Computed values

HISS gives monoclinic CoAgCu4 in C2/m ((2,2) superlattice) a total magnetic moment per atom of 0.33 μ_B/atom.

DFT (r2SCAN) gives tetragonal CaThN2 in I41/amd a total magnetic moment per atom of 0.00 μ_B/atom.

r²SCAN with HSE06 band edges gives a F atom occupying an O lattice site in monoclinic TiSi2O6 in C2/c (8f (0.14, 0.24, 0.22)) (remark: further charges may be stable) a charge-state transition level (+1/0) referenced to the VBM of 3.97 eV and a charge-state transition level (+1/0) under the CBM of 1.24 eV.

r²SCAN+rVV10 with HSE06 band edges gives a hexagonal Ti2AlC (0001) contact on monoclinic B4C (010) (remark: this method failed a lab check: a barrier's change between two metals on one substrate) a Φ_Bn of 2.33 eV and a Φ_Bp of 1.45 eV.

HSE06 + SOC gives electrons in Ca4SbAsO in I4mm a (PF/τ)_max (600 K, abs(S) ≥ 100 μV/K) of 7.3 ×10¹⁰ W/(m K² s) and a (PF/τ)_max (900 K, abs(S) ≥ 100 μV/K) of 16 ×10¹⁰ W/(m K² s).

DFT (r2SCAN) predicts that monoclinic Sc6GeTe3S2 in C2/m has an ε_2^inter(3 eV) of 7.7 and an ε_2^inter(5 eV) of 7.3.

r²SCAN+rVV10 with HSE06 band edges predicts that a Sc monovacancy in monoclinic BiScS3 in P21/m (remark: further charges may be stable) has a charge-state transition level (+3/+1) referenced to the VBM of 0.16 eV, a charge-state transition level (+3/+1) under the CBM of 1.65 eV, a charge-state transition level (+1/-1) referenced to the VBM of 0.42 eV, a charge-state transition level (+1/-1) under the CBM of 1.39 eV, a charge-state transition level (-1/-3) referenced to the VBM of 0.54 eV and a charge-state transition level (-1/-3) under the CBM of 1.28 eV.

DFT (r2SCAN) gives a random solid solution of RuSi0.233Sc0.767 in Pm-3m an energy of mixing of -43.0 meV per atom, a ΔH_mix/[x(1 − x)] of -0.480 eV per shared site, a calculated density of 7.71 g/cm³ and a (V − V_Vegard)/V_Vegard of -0.1 %.

DFT (r2SCAN) predicts that hexagonal Y3Mg2Pt3 in P63/mcm has an unscreened free-carrier plasma energy ħω_p of 2.83 eV, a minimum unscreened plasma energy over polarizations of 2.58 eV, a lowest plasmon excitation energy of 12.37 eV, a Q_LSP (−ε′/ε″) at 633 nm of 0.45, a solar absorptivity of the opaque material of 39 % and a daylight transmittance of a 10 nm film of 34 %.

DFT (r2SCAN) gives CuHgTe2 in I-42d a K_0 of 50 GPa.

r²SCAN shifted to the HSE06 gap predicts that hexagonal Ba5O(PO4)3 in P63/m has a static refractive index n(0) of 1.66, a high-frequency dielectric constant ε_∞ of 2.75, a refractive index at 589 nm of 1.68, a Δn(λ → ∞) of 0.013, a birefringence at 589 nm of 0.017 and a V_d of 39.

DFT (r2SCAN) gives ZrNiGa5 in P4/mmm an ε_2^inter(0.5 eV) of 57, an ε_2^inter(0.75 eV) of 36, an ε_2^inter(1 eV) of 36, an ε_2^inter(1.25 eV) of 24, an ε_2^inter(1.5 eV) of 23 and an ε_2^inter(2 eV) of 24.

r²SCAN with HSE06 band edges predicts that a H interstitial in orthorhombic CaB4S7 in Pmn21 (Δμ at the growth limit of lowest defect ΔH_f) has a formation energy at the VBM for charge state +1 of -0.05 eV and a formation energy at the VBM for charge state -1 of 3.56 eV.

DFT (r2SCAN) gives triclinic Ag3TeS in P-1 an E_form of -0.05 eV atom⁻¹.

DFT (r2SCAN) predicts that monoclinic GdGaO2 in P21 has an E_form of -2.72 eV atom⁻¹.

DFT (r2SCAN) predicts that hexagonal LaRhTl in P-62m has an electric field gradient V_zz at La of 3.54 ×10²¹ V/m², a La-site field-gradient asymmetry parameter of 0.42, a La quadrupolar coupling magnitude of 17.6 MHz, a position of the highest-frequency peak in the lanthanum NQR spectrum of 3.71 MHz, an electric field gradient V_zz at Tl of 5.08 ×10²¹ V/m² and a Tl-site field-gradient asymmetry parameter of 0.18.

hybrid DFT (HSE06) gives Li3Be3As2P in Cmme a calculated E_g (direct) of 2.01 eV.

DFT (r2SCAN) predicts that NaAgZn2F6 in C2/c has an electric field gradient V_zz at Na of -0.80 ×10²¹ V/m², a Na-site field-gradient asymmetry parameter of 0.92, a Na quadrupolar coupling magnitude of 2.00 MHz, a position of the highest-frequency peak in the sodium NQR spectrum of 1.13 MHz, an electric field gradient V_zz at Ag of 3.61 ×10²¹ V/m² and an Ag-site field-gradient asymmetry parameter of 0.91.

HSE12s+SOC gives the (100) surface of In2Ga2AlAs5 in I-4m2 (4.1 Å film) a VBM depth below vacuum of 5.61 eV.

DFT (r2SCAN) predicts that MgTiNiIr in F-43m (remark: metallic, and in good metals electrons carry most of the heat) has a longitudinal sound velocity v_L of 4.81 km s⁻¹ and a minimum lattice thermal conductivity of 0.85 W/(m·K).

r²SCAN + SOC predicts that valence-band holes in tetragonal NdIrSi3 in I4mm (remark: The undoped crystal's own electrons and holes change the coefficient by 10 μV/K or more up to 10²¹ per cm³ at 300 K, up to 10²¹ at 600 K and up to 10²¹ at 900 K, and the second set's often at heavier doping and lower temperature too. Those values hang on the overlap, and on giving electrons and holes the same relaxation time. In the DFT code and without spin-orbit coupling, HSE06 gives these bands no gap) has a Seebeck coefficient at 600 K and a carrier concentration of 1e+18 cm⁻³ of 4 uV/K, a Seebeck coefficient at 600 K and a carrier concentration of 1e+19 cm⁻³ of 4 uV/K, a Seebeck coefficient at 600 K and a carrier concentration of 1e+20 cm⁻³ of 4 uV/K and a Seebeck coefficient at 600 K and a carrier concentration of 1e+21 cm⁻³ of 6 uV/K.

hybrid DFT (HSE06) predicts that orthorhombic Cu2TiSe2Te in Imm2 (under biaxial strain of +1.5% in the (001) plane) has an a-axis length of 4.162 Å, a unit-cell parameter b of 11.98 Å, a lattice parameter c of 5.764 Å, a calculated density of 5.321 g/cm³, a mean nearest-neighbour distance of 2.436 Å and a shortest Cu nearest-neighbour distance of 2.443 Å.

r²SCAN with HSE06 band edges predicts that Cr3Si on F-terminated diamond(111) (remark: this method failed its lab check) has a Φ_Bn of 0.51 eV and a Φ_Bp of 4.78 eV.

r²SCAN+U predicts that orthorhombic PuO2Cl2 in Pnma has an E above hull of 28 meV per atom and a calculated density of 5.32 g/cm³.

r²SCAN+U predicts that tetragonal Mg14ZnCoO16 in P4/mmm (at T = 300 K) has a κ_L along a of 26 W/(m·K), a κ_lat (b axis) of 26 W/(m·K) and a LTC along the c-axis of 28 W/(m·K).

DFT (r2SCAN) predicts that monoclinic PdPtZn in Cm has an ε_2^inter(0.5 eV) of 91, an ε_2^inter(0.75 eV) of 46, an ε_2^inter(1 eV) of 32, an ε_2^inter(1.25 eV) of 25, an ε_2^inter(1.5 eV) of 23 and an ε_2^inter(2 eV) of 17.

MS2 gives cubic NiCr2O4 in Fd-3m a volume per atom of 10.2 Å³/atom. Experimentally, it has a volume of 10.24 Å³/atom (302 K, diffraction).

DFT (r2SCAN) gives a (001)-oriented surface of tetragonal GdCo2Si2 in I4/mmm (outermost layer a half-occupied layer of Gd, subsurface Si) a vertical relaxation of surface gadolinium (negative towards the centre of the slab) of -0.29 Å.

r²SCAN+rVV10 gives Ge–Te–Se glass (48 at.% Ge, 29 at.% Te and 23 at.% Se) (remark: a learned potential made the glass; this method failed its lab check; its conductivities tend to be low) an Allen–Feldman (AF) thermal conductivity at T = 300 K of 0.183 W/(m·K) and a heat diffusivity at 300 K of 0.131 mm²/s.

DFT (r2SCAN) gives monoclinic K3TeF7 in Cm an electric field gradient V_zz at Te of -10.6 ×10²¹ V/m² and a Te-site field-gradient asymmetry parameter of 0.28.

r²SCAN0 gives cubic LaPdBi in F-43m a K_0 of 80 GPa.

r²SCAN with HSE06 band edges predicts that diamond (111) covered by RhSn2 (remark: this method failed its lab check) has a Φ_Bn of 4.06 eV and a Φ_Bp of 1.24 eV.